| compound | cell volume V [Å³], experimental |
|---|---|
| Fe2VSi (L2_1, Fm-3m, Z = 4) | 182.3 |
| GdP2H9O10 (Pnna, Z = 4, diffraction) | 830.5 |
| ThTe2MoO9 (C2/c, 104 atoms per cell, 293 K, diffraction) | 1547 |
| SmVO4 (zircon-type tetragonal, I41/amd, 24 atoms per cell, powder XRD) | 336.6 |
| Nb3Si (A15, Pm-3n, Z = 2) | 131.9 |
| BiF3 (P-43m, 16 atoms per cell, diffraction) | 200.2 |
| CsBa2SnS4Cl (P21/c, Z = 4, 153 K, diffraction) | 1096 |
| LuMg (Pm-3m, 2 atoms per cell, diffraction) | 50.65 |
| Cr2P4Pb3O16 (P21/c, 50 atoms per cell, 293 K, diffraction) | 661.8 |
| C10H8ClO2 (P-1, 42 atoms per cell, 296 K, diffraction) | 445.3 |
| N2H8CuC3O4 (P21/c, 72 atoms per cell, 100 K, diffraction) | 634.3 |
| Th5Sn4 (P63/mcm, Z = 2, diffraction) | 519 |
| Al5BO9 (Cmc21, Z = 4, diffraction) | 654.4 |
| C7H8N2O2 (P-1, 38 atoms per cell, 223 K, diffraction) | 383.8 |
| Hf2TlC (Cr2AlC type (H-phase), P63/mmc, 8 atoms per cell) | 139.7 |
| LiMnO4(H2O)3 (H4_18 type, P63mc, 30 atoms per cell) | 284.5 |
| Y2O2Bi (ThCr2Si2 type, I4/mmm, 10 atoms per cell, polycrystal, nominal O content x = 1.5, excess interstitial O, powder XRD Rietveld) | 198.8 |
| N2H11Zn2C3P2O8 (P-1, 56 atoms per cell, 293 K, diffraction) | 498.1 |
| Ni (Fm-3m, 4 atoms per cell, powder XRD) | 43.8 |
| Tl2Ba2CaCu2O8 (I4/mmm, Z = 2, O8+delta) | 435.7 |
| Be (β, bcc W type, Im-3m, 2 atoms per cell, high-temperature phase, stable above 1523 K) | 16.62 |
| LiGe (I41/a, 32 atoms per cell, 293 K, diffraction) | 551.4 |
| CdSe (hexagonal, P63mc, Z = 2, 297 K) | 112.3 |
| CaIn2 (CaIn2 type, P63/mmc, 6 atoms per cell) | 161.1 |
| Li2ZrTeO6 (R3, hexagonal axes, 30 atoms per cell, diffraction) | 321 |
| SrBr2(H2O)6 (P321, 21 atoms per cell) | 244.1 |
| C6H7N2 (P-1, 30 atoms per cell, 100 K, diffraction) | 247.5 |
| SnTe (cubic, Fm-3m, 8 atoms per cell) | 247.7 |
| PbMo6S8 (R-3, hexagonal axes, Z = 3) | 837.8 |
| PtAs2 (pyrite, Pa-3, 12 atoms per cell, 298 K, X-ray diffraction) | 212.6 |
| Ga6Sm (Ga6Pu type, P4/nbm, Z = 2) | 270.5 |
| Th3Si2 (tetragonal, P4/mbm, 10 atoms per cell) | 256.1 |